As1 Sr1 [P-62m] | r2SCAN+rVV10 | formation energy from the elements: -1.3 eV/atom
beta-zinc pyrophosphate [C2/m] | HSE06 | formation energy from the elements: -2.1 eV/atom; vs expt.: Zn2P2O7 (C2/c): formation enthalpy = -600 kcal/mol (single crystal, 298.15 K)
Fe4 Ge1 Si1 Zr1 [Cmmm] | rMS-RPBEl (remark: doubtful: it includes the strain energy of another functional's geometry) | formation energy from the elements: -0.4 eV/atom
S1 Se2 Y2 [R3m] | SevenNet-l3i5+D3(BJ) (machine-learned potential) | formation energy from the elements: -1.9 eV/atom
Cu2 Ga3 Sr1 [P6/mmm] | PBEsol | formation energy from the elements: -0.3 eV/atom
Ge1 Si10 Sn3 [R3m] | LDA | formation energy from the elements: 0.1 eV/atom
La1 Nb1 O6 Pb2 [I4/m] | r2SCAN+rVV10 | formation energy from the elements: -2.4 eV/atom
SrCoCuGe2 [I-4m2] | r2SCAN | formation energy from the elements: -0.4 eV/atom
Cu1 O4 Pt1 [I41md] | LDA (remark: doubtful: it includes the strain energy of another functional's geometry) | formation energy from the elements: -0.8 eV/atom
Mg1 Ni4 Ti3 [R-3m] | SevenNet-0 (machine-learned potential) | formation energy from the elements: -0.4 eV/atom
ScAu2Sn [I4/mmm] | PBEsol | formation energy from the elements: -0.6 eV/atom
B1 Be2 Co1 [Pnma] | r2SCAN | formation energy from the elements: -0.2 eV/atom
Cs1 H6 I3 [P-1] | r2SCAN+rVV10 | formation energy from the elements: -0.3 eV/atom
ordered ZrSe0.5S0.5 [Aem2] | PET-OMat-S (machine-learned potential) | formation energy from the elements: -1.3 eV/atom
Cu1 O7 S2 Ta1 [Cmcm] | r2SCAN+D3(BJ) | formation energy from the elements: -1.6 eV/atom
Ni4 Sb3 Te2 [P-6m2] | r2SCAN | formation energy from the elements: -0.3 eV/atom
Cd2 Ge2 K2 O7 [C2221] | PBE0 | formation energy from the elements: -1.6 eV/atom
In1 Li1 Ni1 Zr1 [P4/nmm] | HSE06 (remark: doubtful: it includes the strain energy of another functional's geometry) | formation energy from the elements: -0.2 eV/atom
In3 Pd1 Ru2 Sc3 [P-62m] | r2SCAN | formation energy from the elements: -0.5 eV/atom
GdNbO4 (gadolinium niobate) [P2/c] | MACE-MPA-0+D3(BJ) (machine-learned potential) | formation energy from the elements: -3.3 eV/atom
Hf1 Pt1 [Pmma] | HSE06 | formation energy from the elements: -1.1 eV/atom; vs expt.: Hf1 Pt1 (phase not stated): formation enthalpy = -1.175 eV/atom (crystal structure not reported)
Al2PAsO8 [Cmmm] | r2SCAN+D3(BJ) | formation energy from the elements: -2.4 eV/atom
TaS2 (tantalum disulfide) [P63/mmc] | r2SCAN | formation energy from the elements: -1.2 eV/atom; vs expt.: formation enthalpy = -354 kJ/mol, or -1.223 eV/atom (powder, Kubaschewski's thermochemical tables)
La1 S1 Sb1 [P4/nmm], spin-restricted | r2SCAN+rVV10 | formation energy from the elements: -1.8 eV/atom
CoRuNi2Si2 [Pmn21] | HSE06 | formation energy from the elements: -0.6 eV/atom
C3 Sb1 Ti4 [R-3m] | r2SCAN | formation energy from the elements: -0.9 eV/atom
BiBO3 (bismuth orthoborate) [P21/c] | r2SCAN | formation energy from the elements: -2.0 eV/atom
SrCaYBiO6 [P21] | r2SCAN | formation energy from the elements: -2.7 eV/atom
Sc2C (discandium carbide) [Pnnm] | r2SCAN | formation energy from the elements: -0.5 eV/atom
Al3 Si2 Y2 [C2/m] | HSE06 | formation energy from the elements: -0.6 eV/atom
Ge3 Pt1 S1 Se3 [Cm] | BLYP (remark: doubtful: it includes the strain energy of another functional's geometry) | formation energy from the elements: -0.1 eV/atom
Al3 Ir4 Mo1 [P4/mmm] | vdW-DF-cx (remark: doubtful: it includes the strain energy of another functional's geometry) | formation energy from the elements: -0.6 eV/atom